{"formula": "cubic RbCdCl3", "sg": "#221", "xc": "GW (G0W0 from LDA)", "theoretical smallest direct gap [eV]": 4.449}
{"formula": "MgSiF6", "sg": "R-3", "xc": "G0W0 from r2SCAN, before the exciton", "theoretical band gap by G0W0, before the exciton [eV]": 13.69}
{"formula": "Cu3Au-type PtCu3", "xc": "RPBE", "volume [Å³ per atom]": 13}
{"formula": "tetragonal PtAgCu2", "sg": "#119", "xc": "PBEsol", "density of states within about 0.2 eV of the Fermi level [states/eV per atom]": 0.349, "mean Fermi velocity [10⁵ m/s]": 7.781, "shear modulus (Hill average) [GPa]": 36.09, "Young's modulus (Hill average) [GPa]": 101.4, "elastic constant C11 [GPa]": 194.5, "elastic constant C12 [GPa]": 179.1}
{"formula": "trigonal ordered Cd0.5Zn0.5S", "sg": "#156", "case": "+1.5% uniaxial strain along [1-100]", "xc": "PBE", "remark": "doubtful", "mean electronic relative permittivity": 6.038, "long-wavelength refractive index (mean over directions)": 2.457}
{"formula": "ZnS", "sg": "P3m1", "xc": "HSE06", "theoretical band gap [eV]": 3.4, "experiment": "ZnS (phase not stated): band gap 3.68 eV (bulk, approximate value)"}
{"formula": "trigonal NbSi3C4", "sg": "#156", "case": "substitutional gallium on the silicon site (GaSi) (site 2 of 3), 1 in 12", "xc": "PBE", "remark": "doubtful: it includes the strain energy of another functional's geometry", "substitution energy [eV]": 1.3}
{"formula": "tetragonal Be(NH2)2", "sg": "#122", "xc": "HSE06", "theoretical band gap [eV]": 5.1}
{"formula": "tetragonal GdMg4Cu2Au2", "sg": "#139", "xc": "r2SCAN", "largest atomic moment [μB]": 7.21, "magnetisation [T]": 0.00, "size of the spin polarisation at Fermi level [%]": 0.0, "lead of parallel spins over the best other order [meV per magnetic atom]": -7}
{"formula": "cubic GaAs", "case": "at 1.5 GPa", "xc": "HSE06", "theoretical smallest direct gap [eV]": 1.586, "experiment": "GaAs (F-43m) at ambient pressure: band gap 1.42 eV (300 K, bulk)"}
{"formula": "cubic ScAg2Al", "sg": "#225", "xc": "PET-OMAD-S (machine-learned potential)", "volume [Å³ per atom]": 17, "experiment": "volume 17.68 Å³/atom (diffraction)"}
{"formula": "cubic Nb6HgIn", "sg": "#200", "xc": "r2SCAN", "magnetic moment [μB per atom]": 0.0}
{"formula": "MgZn2S3", "sg": "P3m1", "xc": "PBEsol", "lowest optical phonon at the zone centre (negative if imaginary) [cm⁻¹]": 56.58, "mean lattice thermal conductivity at 300 K [W/(m K)]": 16.58, "lattice thermal conductivity across the c axis at 300 K [W/(m K)]": 18.25, "lattice thermal conductivity along the c axis at 300 K [W/(m K)]": 13.24, "mean lattice thermal conductivity at 300 K with a single isotope of each element [W/(m K)]": 17.29}
{"formula": "tetragonal Pr2Fe3Co6Si9", "sg": "#139", "xc": "r2SCAN", "density [g/cm³]": 6.83, "energy above competing phases [meV/atom]": 19, "states at Fermi level [per eV per atom]": 0.32}
{"formula": "tetragonal LiAlSi", "sg": "#129", "case": "neutral lithium-on-aluminum antisite (LiAl), 24-atom cell", "xc": "r2SCAN", "density of states within about 0.4 eV of the Fermi level [states/eV per atom]": 0.188}
{"formula": "tetragonal LaIrSi2P", "sg": "#107", "xc": "r2SCAN with the coupling to phonons", "Sommerfeld coefficient γ in r2SCAN [mJ/(mol K²)]": 5.16}